a-La<sub>0.9</sub>Y<sub>0.1</sub>O<sub>1.5</sub>/Si | dielectric-dependent PBE0 (remark: a learned potential made the glass; this method failed its lab check) | theoretical insulator gap: 5.125 eV
stannite copper zinc silicon sulfide in I-42m, #121, Al substitutional on Si, in the growth that favours it most | r²SCAN with HSE06 band edges | formation energy with Fermi level at valence band top (charge 0): 1.04 eV | formation energy with Fermi level at valence band top (charge -1): 1.19 eV
scandium niobate in C2/c, #15 | r2SCAN | elastic constant (C46): -3.2 GPa
zirconia in R-3m, #166 | optB88-vdW | theoretical smallest direct gap: 4.152 eV [experiment: ZrO2 (monoclinic, P21/c): smallest direct gap 5.3 eV (electron energy loss spectroscopy)]
SnMgAg<sub>2</sub>S<sub>4</sub> in I-4, #82, Ag monovacancy, site 2c at 0 0.5 0.25 | DD-RSH-CAM (remark: further charges may be stable) | transition level above valence band (+1/-1): 0.55 eV | transition level below conduction band (+1/-1): 2.00 eV
Ca2Pt4CuSn3 in P-4m2 | r2SCAN | permittivity at 633 nm (ε1): -8.5 | permittivity at 633 nm (ε2): 13
Tl<sub>3</sub>HgNa<sub>4</sub> in P-4m2, #115 | r2SCAN | absorption of a small sphere in water (400 to 700 nm): 15 μm²/μm³ | absorption of a small sphere in water (700 to 1350 nm): 4.1 μm²/μm³
Hg2PoTe in P4/mmm, +3% uniaxial strain along [110], other dimensions held | PET-MAD-S 1.6 (machine-learned potential) | energy relative to the unstrained cell: 4.969 meV/atom | uniaxial stress, positive in tension: 1.618 GPa